First-principles data

With a Pourbaix diagram (r²SCAN, with tabulated energies of ions and oxides), we obtain for hafnon (HfSiO4) (pH: 7) an energy above the Pourbaix hull at pH = 7 and E = 1.23 V of 0.00 eV per atom, a mole fraction of constituent elements other than O and H leached or evolved as gas at 1.23 V, pH 7 of 0.00 % and a V(O-containing solid products)/V(parent) at pH 7, E = 1.23 V of 0.0. Calculations on In5Ga5Sn [P-6m2] with r²SCAN yield a 5s orbital population per In atom (occupied states) of 1.4, a DOS-weighted average of E − EF over occupied In 5s states of -4.29 eV, a 5p orbital population per In atom (occupied states) of 1.5, a DOS-weighted average of E − EF over occupied In 5p states of -3.84 eV, a 4s orbital population per Ga atom (occupied states) of 1.2 and a DOS-weighted average of E − EF over occupied Ga 4s states of -5.60 eV. Calculations on VNiSi2 [Immm, #71] with r²SCAN yield a total magnetic moment per atom of 0.00 μB/atom. With rVV10, we obtain for C7H6N4S [P-1, #2] (P = 0.5 GPa) a calculated energy band gap of 1.86 eV.